* ordered SrZr₀.₅Hf₀.₅O₃ in P4/mmm: DFT-PBE calculated smallest direct gap 3.731 eV
* InGaN2 in P3m1, (11-20) surface, 10.1 Å film: DFT-PBEsol calculated smallest direct gap 0.751 eV [experiment: In0.5Ga0.5N (alloy, wurtzite, P63mc): band gap 1.75 eV (film, 295 K, optical absorption)]
* rock-salt BaS, pressurized to 4 GPa: rSCAN calculated smallest direct gap 2.454 eV [experiment: BaS (NaCl type, Fm-3m) at ambient pressure: smallest direct gap 3.94 eV (single crystal, 2 K, direct gap at X point)]
* cubic diamond (C), (111) facet, 8.2 Å film with H-terminated surfaces: hybrid DFT (HSE06) calculated smallest direct gap 3.538 eV [experiment: bulk C (diamond, Fd-3m): smallest direct gap 7.02 eV (single crystal, 295 K, type IIb, optical)]